Calculated properties

* cementite (Fe$_{3}$C): PBEsol+DMFT γ$_{el}$ 42.00 mJ/(mol K²); vs experiment: Sommerfeld coefficient 6.24 mJ/(mol K²)
* W$_{5}$MoNb (space group Cm): PBEsol+DMFT γ$_{el}$ 5.887 mJ/(mol K²)
* NiSe$_{2}$ (space group C2/m): PBEsol+DMFT γ$_{el}$ 4.569 mJ/(mol K²); vs experiment: NiSe2 (Pa-3): Sommerfeld coefficient 8.49 mJ/(mol K²) (by heat capacity)
* Al$_{4}$Fe$_{5}$Si (110) surface (space group P4/mmm), slab thickness = 6.0 Å: PBEsol+DMFT γ$_{el}$ 136.1 mJ/(mol K²)
* SnGa$_{2}$Ni$_{2}$ (space group P-3m1), -1.5% isotropic strain within the (0001) plane: PBEsol+DMFT γ$_{el}$ 3.080 mJ/(mol K²)
* VHf$_{2}$S$_{2}$Se$_{4}$ (space group P3m1), in the Hf$_{2}$TaS$_{2}$Se$_{4}$ lattice: PBEsol+DMFT γ$_{el}$ 51.687 mJ/(mol K²)
* TiSeSN$_{3}$Cl$_{2}$ (space group P-1): PBEsol+DMFT γ$_{el}$ 2.784 mJ/(mol K²)
* ZnNiY$_{2}$Si$_{2}$ (space group Pmm2): PBEsol+DMFT γ$_{el}$ 8.652 mJ/(mol K²)
* Y2NiZn (space group P4/mmm), on the lattice of Y2AuZn: PBEsol+DMFT γ$_{el}$ 6.716 mJ/(mol K²)
* NiW$_{3}$MoSi$_{7}$ (space group Pmm2): PBEsol+DMFT γ$_{el}$ 14.45 mJ/(mol K²)
* Co3Zn (space group R-3m): PBEsol+DMFT γ$_{el}$ 44.08 mJ/(mol K²)
* Ni$_{3}$P$_{2}$ (space group P-4m2), uniaxial [100] strain of +3%: PBEsol+DMFT γ$_{el}$ 9.800 mJ/(mol K²)
* Ni$_{3}$Co$_{2}$ (space group I4/mmm): PBEsol+DMFT γ$_{el}$ 104.80 mJ/(mol K²)
* YFeB (space group P4/nmm), +1% biaxial strain in the (001) plane: PBEsol+DMFT γ$_{el}$ 11.064 mJ/(mol K²)
* Co$_{4}$Mg$_{3}$Si$_{4}$ (space group I-43m): PBEsol+DMFT γ$_{el}$ 11.81 mJ/(mol K²)
* Mo4Cr3WMn4In4 (space group P-43m): PBEsol+DMFT γ$_{el}$ 168.0 mJ/(mol K²)